DFT results

K2SrZnBi2 (R-3m, No. 166) by HSE → E_form -0.51 eV per atom
Pb2WO5 (C2/c) by r²SCAN → density ρ 9.61 g/cm^3, decomposition energy ΔEd (compound minus competing phases) 41 meV per atom, E_coh per atom 5.31 eV per atom
BaCaZr2O6 (R3) by DFT-LDA → volume 13.5 A^3/atom
Ba(OH)Cl·H2O (P21/m, No. 11) by r²SCAN → density ρ 3.43 g/cm^3, decomposition energy ΔEd (compound minus competing phases) 60 meV per atom, E_coh per atom 4.03 eV per atom
Ba2RuTaO6 (Fm-3m, No. 225) by MACE-MPA-0 (machine-learned potential) → bulk modulus B0 162 GPa
Mo3PTe3 (P63/m, No. 176), element: Te by a learned potential, harmonic, on a structure that the potential relaxed and DFT didn't → MLIP-predicted lowest ω_opt(Γ) (< 0 if imaginary) 61 1/cm, highest Γ-point phonon frequency without LO-TO splitting (machine-learning potential) 400 1/cm, lowest phonon frequency at cell-doubling wavevectors from a machine-learning potential (negative if imaginary) 33 1/cm, largest imaginary phonon frequency from a machine-learning potential (given as negative, 0 if none) 0 1/cm, maximum phonon frequency (machine-learning potential) 410 1/cm, MLIP-predicted mean phonon wavenumber 177 1/cm
LaLiSi (P63/mmc, No. 194) by PET-OMAD-S (machine-learned potential) → softest optical mode frequency at q = 0 (negative if unstable) -109.9 1/cm
B2 PdCu (Pm-3m, No. 221), +1.2% biaxial strain in the (001) plane by MEAM (force field) → softest optical mode frequency at q = 0 (negative if unstable) 169.8 1/cm
NaLa (P-3m1, No. 164) by r²SCAN → density ρ 3.60 g/cm^3, E_coh per atom 2.47 eV per atom, electronic DOS g(EF) 0.78 per eV per atom
Cd(OH)Cl (P63mc, No. 186) by r2SCAN+rVV10 → volume 14.7 A^3/atom [measured: volume 14.87 Å³/atom (diffraction)]
AuCu3-type YIn3, -4.5% biaxial strain in the (001) plane, other dimensions held by DFT-LDA → DOS within ~0.2 eV of EF 0.424 states/eV per atom, energy difference ΔE with respect to the unstrained lattice 56.31 meV per atom, average in-plane normal stress (+ tensile, − compressive) -9.486 GPa
ZnO doped to 10^19 cm⁻³ with lithium, grown at 800 °C in 10^−1 bar of hydrogen with the anion chemical potential a fraction 1 of the way from the anion-poor to the anion-rich limit, and subsequently annealed at 750 °C by VASP (PBEsol) (remark: hydrogen from H2 or its compound with the anion, whichever gives it the lower chemical potential) → acceptor level measured from the valence-band edge 0.234 eV
SnN3 (R-3m, No. 166) by GGA-PBEsol (remark: doubtful) → DOS within ~0.2 eV of EF 0.102 states/eV per atom
orthorhombic SiS2 (Ibam), +2.4% biaxial strain in the (100) plane by PBE+D3(BJ) → distance from S to its farthest first-shell neighbor 2.151 Å, lattice strain Δd/d0 of the (100) planes -1.569 %
Ga (Cmce), at 10 GPa by GGA-PBEsol → DOS within ~0.2 eV of EF 0.159 states/eV per atom, avg. Fermi velocity vF 8.814 10⁵ m/s, intraband plasma frequency ωp (isotropic average) 6.021 eV, orientationally averaged ρλ figure of merit 17.34 10⁻¹⁶ Ω m²
ScSbSe2Te (R3m, No. 160), two-dimensional (2D) nanosheet, 2 layers by PET-OMat-S+D3(BJ) (machine-learned potential) → cleavage energy Ecl 0.44 J/m²